MgZr$_{2}$Ni$_{2}$ [P4/mbm] by r2SCAN => elastic constant (C11) 165 GPa, elastic constant (C12) 99.0 GPa, elastic constant (C13) 88.4 GPa, elastic constant (C33) 176 GPa, elastic constant (C44) 51.0 GPa, elastic constant (C66) 70.4 GPa
Sc5HfN6 [C2/m] by r2SCAN => nearest neighbours (Hf–N) 2.22 Å, nearest neighbours (Sc–N) 2.25 Å
TlNbCl$_{6}$ [C2/c] by r2SCAN+rVV10 shifted to the HSE06 gap => refractive index at long wavelengths 2.20, electronic permittivity 4.85, refractive index at 589 nm 2.36, birefringence at long wavelengths 0.057, birefringence at 589 nm 0.086, Abbe number 8.7
beta-PbO [Pbcm], O vacancy, in the growth that favours it most by r2SCAN+rVV10 with HSE06 band edges (remark: further charges may be stable) => formation energy with Fermi level at valence band top (charge -4) 13.18 eV
CuTa$_{2}$O$_{6}$ [P$\bar{1}$], calculated at 300 K by r2SCAN => median free path (heat carriers) 41 nm, median speed (heat carriers) 2.6 km/s, median lifetime (heat carriers) 15 ps
Li$_{2}$HfTeO$_{6}$ [R3] by HSE06 => calculated band gap 5.11 eV [observed: band gap = 3.98 eV (powder)]
Cd3BeCr8S16 [P63mc] by r2SCAN => formation energy -1.02 eV per atom
HgCd$_{2}$Te$_{3}$ [Cc], calculated at 300 K by r2SCAN+rVV10 => lattice thermal conductivity within one 100 nm grain (a) 0.61 W/(m K), lattice thermal conductivity within one 100 nm grain (b) 0.55 W/(m K), lattice thermal conductivity within one 100 nm grain (c) 0.63 W/(m K)
Cd$_{4}$MnS$_{4}$Se [I$\bar{4}$] by PBEsol+DMFT => largest lasting moment of a d shell in the paramagnet 4.787 μB, largest instantaneous moment of a d shell 4.809 μB
Sc6TeSe2S3 [C2/m] by r2SCAN => shear modulus 49.4 GPa, Young's modulus 125 GPa, Poisson ratio 0.27, density 4.55 g/cm³, hydrostatic bulk modulus 91.1 GPa, universal anisotropy index 1.3
ScMg$_{5}$Rh$_{6}$ [Cmmm] by r2SCAN => width of hyperbolic range 0.00 eV, mean interband ε2 from 800 to 2500 nm 22
MgCu$_{2}$–α-Ga$_{2}$O$_{3}$(0001) interface by r2SCAN => interface energy -2.52 J/m²